First-principles data

According to r2SCAN+rVV10, cobalt barium iodide (CoBa<sub>2</sub>I<sub>6</sub>) (space group C2/m, #12) has a theoretical band gap E<sub>g</sub> of 0.59 eV.
At the r2SCAN+rVV10 level, the (001) surface of KLi2(OH)3 (space group P21/m) (ending in H over O, from the bulk band edges) shows a surface ionization potential of 5.12 eV.
According to r2SCAN + spin-orbit coupling, lutetium platinum boride (LuPt<sub>2</sub>B) (space group P6<sub>2</sub>22, #180) (remark: The undoped crystal's own electrons and holes change the coefficient by 10 μV/K or more up to 10²¹ per cm³ at 300 K, up to 10²¹ at 600 K and up to 10²¹ at 900 K, and the second set's often at heavier doping and lower temperature too. Those values, of which some even have their sign reversed, hang on the overlap, and on giving electrons and holes the same relaxation time. r2SCAN can close a real gap. HSE06 gives these bands no gap) has an intrinsic a-axis conductivity normalised by the relaxation time τ at 300 K of 33 ×10¹⁸ per Ω m s, an intrinsic a-axis conductivity normalised by the relaxation time τ at 600 K of 34 ×10¹⁸ per Ω m s, an intrinsic a-axis conductivity normalised by the relaxation time τ at 900 K of 38 ×10¹⁸ per Ω m s, an undoped electrical conductivity over relaxation time along the c axis at 300 K of 48 ×10¹⁸ per Ω m s, an undoped electrical conductivity over relaxation time along the c axis at 600 K of 59 ×10¹⁸ per Ω m s and an undoped electrical conductivity over relaxation time along the c axis at 900 K of 71 ×10¹⁸ per Ω m s.
According to PET-OMat-S (machine-learned potential), hcp Mg has an atomic volume of 22.7 Å³/atom. Measurements on it find a volume of 23.24 Å³/atom (diffraction).
At the hybrid DFT (HSE06) level, yttrium molybdenum oxide (Y<sub>6</sub>MoO<sub>12</sub>) (space group R-3, #148) (+4.5% shear strain between [11-20] and [1-100]) shows a theoretical band gap E<sub>g</sub> of 3.63 eV.
According to DFT (r2SCAN), the Hf-Ti-Cu compound Hf<sub>3</sub>Ti<sub>2</sub>Cu<sub>3</sub> (space group Immm, #71) has a theoretical band gap E<sub>g</sub> of 0.00 eV.
At the r2SCAN with HSE06 band edges level, an In<sub>Cd</sub> center in chalcopyrite CdSiAs<sub>2</sub> (remark: further charges may be stable) shows a (+/0) CTL above the VBM of 1.42 eV and a (+/0) CTL below the CBM of 0.01 eV.
According to DFT (r2SCAN), hexagonal MnPtGa (space group P6<sub>3</sub>/mmc, #194) has a Ga quadrupolar coupling constant C<sub>Q</sub> (absolute value) of 41.2 MHz and a highest pure quadrupole resonance frequency of gallium of 20.6 MHz.
According to DFT (r2SCAN), the Mg-Zr-Au compound MgZrAu (space group P6<sub>3</sub>/mmc, #194) has a density of states at the Fermi level of 0.58 per eV per atom.
At the DFT (r2SCAN) level, SiPN<sub>3</sub> (space group P2<sub>1</sub>, #4) shows a bulk modulus B of 147 GPa.
At the BEEF-vdW level, ordered Mg<sub>0.2</sub>Cd<sub>0.4</sub>Hg<sub>0.4</sub>S (space group R3m, #160) shows an atomic volume of 26.4 Å³/atom.
At the PET-MAD-S 1.6 (machine-learned potential) level, ordered Y<sub>2</sub>Hf<sub>0.5</sub>Zr<sub>0.5</sub>N<sub>3</sub> (space group C2/m, #12) shows a lowest optical-branch frequency at the BZ center (negative for an imaginary mode) of 114.1 cm-1.
At the DFT (r2SCAN) level, Zr<sub>0.63</sub>Ti<sub>0.37</sub> metallic glass (remark: a learned potential made the glass; some cells are partly ordered) shows a harmonic vibrational heat capacity per unit mass at 500 K of 0.326 J/(g K) and a harmonic vibrational heat capacity per unit mass at 600 K of 0.328 J/(g K).
At the r2SCAN+rVV10 with HSE06 band edges level, Mo0.5W0.5Se2 on MoSeS shows a conduction band step from MoSeS to Mo<sub>0.5</sub>W<sub>0.5</sub>Se<sub>2</sub> of 0.653 eV.
According to r2SCAN+SOC, Cs3AuC4N4 (space group R3c) has a theoretical minimum direct energy gap of 4.408 eV.
According to DFT (r2SCAN), La<sub>2</sub>SeF<sub>4</sub> (space group R-3m, #166) has a V<sub>zz</sub>(La) of 6.46 ×10²¹ V/m², an asymmetry parameter of the electric field gradient at La of 0.00, a La quadrupolar coupling constant C<sub>Q</sub> (absolute value) of 32.2 MHz, a highest pure quadrupole resonance frequency of lanthanum of 6.89 MHz, a V<sub>zz</sub>(Se) of -1.07 ×10²¹ V/m² and an asymmetry parameter of the electric field gradient at Se of 0.00.
According to EAM (force field), the Mg-Ag-Al compound MgAgAl (space group Cmcm, #63) has a lowest optical-branch frequency at the BZ center (negative for an imaginary mode) of 45.47 cm-1.
According to DFT (r2SCAN), niobium boride (Nb<sub>5</sub>B<sub>6</sub>) (space group Cmmm, #65) has a Nb root mean square displacement (1D RMSD) at 0 K of 0.029 Å and a B root mean square displacement (1D RMSD) at 0 K of 0.053 Å.
According to r2SCAN+rVV10, SiAsSe3 (space group R-3) has a calculated density of 4.37 g/cm³, a formation energy ΔE<sub>cp</sub> relative to the most competing phases of 66 meV per atom and a cohesive energy of 3.48 eV/atom.
At the DFT (r2SCAN) level, the Ni-Pd-Au compound NiPd<sub>8</sub>Au<sub>2</sub> (space group P-1, #2) shows a magnetization of 0.22 T and a DOS spin polarization at E<sub>F</sub> of -59 %.
According to DFT (r2SCAN), cesium protactinium oxide (CsPaO<sub>3</sub>) (space group Pm-3m, #221) has a theoretical band gap E<sub>g</sub> of 3.21 eV.
According to HSE06+BSE, ScZrTaO6 (space group P42nm) (+2.4% biaxial strain in the (001) plane, other dimensions held) has a binding energy E<sub>b</sub> of the lowest-energy direct exciton of 0.517 eV and a RI at 589 nm (incl. excitons) of 2.282.
According to DFT (r2SCAN), Zr<sub>2</sub>FeIr<sub>2</sub>CuAl<sub>2</sub> (space group P-4m2, #115) has a V<sub>zz</sub>(Zr) of 0.95 ×10²¹ V/m², an asymmetry parameter of the electric field gradient at Zr of 0.65, a Zr quadrupolar coupling constant C<sub>Q</sub> (absolute value) of 4.04 MHz, a highest pure quadrupole resonance frequency of zirconium of 1.13 MHz, a V<sub>zz</sub>(Fe) of -0.94 ×10²¹ V/m² and an asymmetry parameter of the electric field gradient at Fe of 0.00.
According to the study of doping limits (r2SCAN, against HSE06's band edges), thallium gallium titanium oxide (Tl<sub>9</sub>GaTi<sub>3</sub>O<sub>12</sub>) (space group P1, #1) has a lowest Fermi level attainable by p-type doping, referenced to the VBM of 0.97 eV, an upper limit of the Fermi level under n-type doping, measured down from the CBM of 0.83 eV and a lower of the n-type and p-type doping limits of 0.83 eV.
At the r2SCAN+rVV10 level, Pa<sub>2</sub>Se<sub>4</sub>Br (space group Ima2, #46) shows a ħω_p of 0.31 eV, an RMS Fermi velocity of 0.75 ×10⁵ m/s, a figure of merit ρ<sub>0λ</sub> of 427 ×10⁻¹⁶ Ω m², a minimum unscreened plasma frequency of 0.20 eV, a ħω_p (max) of 0.42 eV and a resistivity × MFP along the best axis of 296 ×10⁻¹⁶ Ω m².
At the HSE06 + spin-orbit coupling level, electron carriers in bismuth zinc indium sulfide (BiZnInS<sub>4</sub>) (space group Imma, #74) shows a highest power factor normalised by the relaxation time at 300 K of 2.3 ×10¹⁰ W/(m K² s), a highest power factor normalised by the relaxation time at 600 K of 8.9 ×10¹⁰ W/(m K² s) and a highest power factor normalised by the relaxation time at 900 K of 21 ×10¹⁰ W/(m K² s).
According to DFT (r2SCAN), the Ni-Pd-In compound NiPd<sub>4</sub>In<sub>5</sub> (space group P4/mmm, #123) has a R at λ = 450 nm of 43 %, a R at λ = 550 nm of 44 %, a R at λ = 633 nm of 45 % and a R at λ = 650 nm of 47 %.
At the r2SCAN+U shifted to the HSE06 gap level, manganese indium gallium fluoride (MnInGaF<sub>6</sub>) (space group P312, #149) shows a zero-frequency electronic refractive index of 1.59, a high-frequency dielectric constant of 2.54, a refractive index at 589 nm of 1.63, a zero-frequency electronic birefringence Δn(0) of 0.010, a birefringence at a wavelength of 589 nm of 0.012 and an Abbe no. of 25.
At the HSE06 + spin-orbit coupling level, electron carriers in zirconium palladium bismuth antimonide (Zr<sub>3</sub>Pd<sub>4</sub>Bi<sub>2</sub>Sb<sub>2</sub>) (space group I-42m, #121) shows a S at carrier concentration 1e+18 cm⁻³ and T = 600 K of -612 uV/K, a S at carrier concentration 1e+19 cm⁻³ and T = 600 K of -420 uV/K, a S at carrier concentration 1e+20 cm⁻³ and T = 600 K of -242 uV/K and a S at carrier concentration 1e+21 cm⁻³ and T = 600 K of -98 uV/K.
According to DFT (r2SCAN), NpBC (space group Cmcm) has a ΔH<sub>f</sub> of -0.48 eV/atom.
According to a hybrid's calculation of manganese's light (HSE06 ΔSCF on r2SCAN+U's structure, scaled to measurement), Mg<sub>3</sub>HgB<sub>6</sub>O<sub>13</sub> (space group Cm, #8) (ion: Mn2+) has a Mn²⁺ photoluminescence (PL) energy of 2.33 eV.
At the DFT (r2SCAN) level, Sr<sub>2</sub>Pt<sub>3</sub>GeSi<sub>4</sub> (space group P-4m2, #115) shows a Re ε<sub>r</sub> at 633 nm wavelength of -7.8 and an optical dielectric constant (imaginary part, 633 nm) of 16.